We ran r2SCAN+rVV10 shifted to the HSE06 gap on PbMgGe2Cl8 (P-1) and found that its n(589 nm) at 39° from the a axis is 2.00, its index of refraction at 34° to the b-axis for a wavelength of 589 nm is 2.05 and its refractive index n for 589 nm light polarised at 20° to the c axis is 2.08.
As measured, LaScO3 (Pnma) has a refractive index of 2.11 (film, ellipsometry at 400 nm) and a refractive index of 2.15 (film, ellipsometry at 400 nm). When lanthanum scandate (P6_3/mmc) is calculated with r2SCAN shifted to the HSE06 gap, the ordinary index n_o at 589 nm (E ⊥ c) is 1.99 and the RI at 589 nm (along c) is 2.01.